First-principles data

compound; symmetry; system; method; remark; result; observed
tetragonal Sc2O2Se; I4/mmm, no. 139; -; r2SCAN meta-GGA; -; "density-of-states mass of conduction electrons 5.5 mₑ; effective conduction band density of states (300 K) 3.2e+20 cm^-3; CB1–CB2 separation 0.98 eV; effective mass (holes) 0.54 mₑ; DOS effective mass m*_DOS (holes) 3.2 mₑ; 300 K effective density of valence-band states NV 1.5e+20 cm^-3"; -
film of CuTe(001) on Bi2O2Se(103), fit 2; -; -; r2SCAN+rVV10; this method failed a lab check: work of separation; ideal work of separation (W_sep) 0.350 J m⁻²; -
a-SiO2/largely crystalline HfO2 with a mixed GdO_x–DyO_x layer (75% Gd, 25% Dy); -; -; r2SCAN meta-GGA; a learned potential made the glass; "threshold voltage shift -0.475 V; change in thickness on adding the layer 2.654 Å; energy per cation with respect to the bulk crystalline oxide -0.159 eV"; -
cubic Fe10GaB3; Fm-3m, no. 225; -; r2SCAN meta-GGA; -; formation energy from the elements -0.09 eV atom⁻¹; -
monoclinic calcium dicarbide-III; -; -; r2SCAN meta-GGA; -; "linear pressure coefficient of Eg -48.8 meV/GPa; computed volume deformation potential of the band gap aV 2.88 eV; computed hydrostatic deformation potential of the lowest direct gap (dE/d ln V) 2.09 eV; bulk modulus under hydrostatic loading 59.0 GPa"; CaC2 (CaC2-I, tetragonal, I4/mmm): bulk modulus 62 GPa (powder, in situ high-pressure XRD)
tetragonal SrAl4Sb2O12; I4/m, no. 87; 300 K; r2SCAN meta-GGA; -; "heat-carrier mean free path (median) 23 nm; median phonon group velocity (heat-carrying modes) 3.1 km/s; median phonon lifetime (heat-carrying modes) 8.1 ps"; -
hexagonal LiBeSb(0001) surface; P6_3mc, no. 186; -; r2SCAN+rVV10; -; surface energy γ 0.71 J m⁻²; -
cubic K3BiO3; I-43m, no. 217; -; r2SCAN meta-GGA; -; average volume per atom 21.8 Å³/atom; -
triclinic CsSrMnI6; P1, no. 1; -; HSE06 hybrid DFT; -; maximum absolute local magnetic moment on Mn (atomic-sphere integration) 4.56 μB; -
monoclinic cesium hexachlorobismuthate(III); C2/c, no. 15; -; r2SCAN+rVV10; -; "energy above the convex hull 0.0 meV atom⁻¹; cohesive energy 3.25 eV atom⁻¹; crystallographic density Dx 3.88 g/cc; formation energy E_f calculated with spin–orbit coupling (SOC) -1.933 eV atom⁻¹"; density 3.64 g/cm³ (298 K)
tetragonal CrFe5Al4; P4/mmm, no. 123; uniaxial [001] strain of +2.25%; DFT (PBEsol); -; average volume per atom 11.4 Å³/atom; -
rhombohedral Y6WO12; R-3, no. 148; native yttrium interstitial (Y_i); DD-RSH-CAM; further charges may be stable; "triple donor level (3+/2+) above Ev 3.50 eV; triple donor level (3+/2+) below Ec 2.29 eV; double donor level (2+/+) above Ev 4.42 eV"; -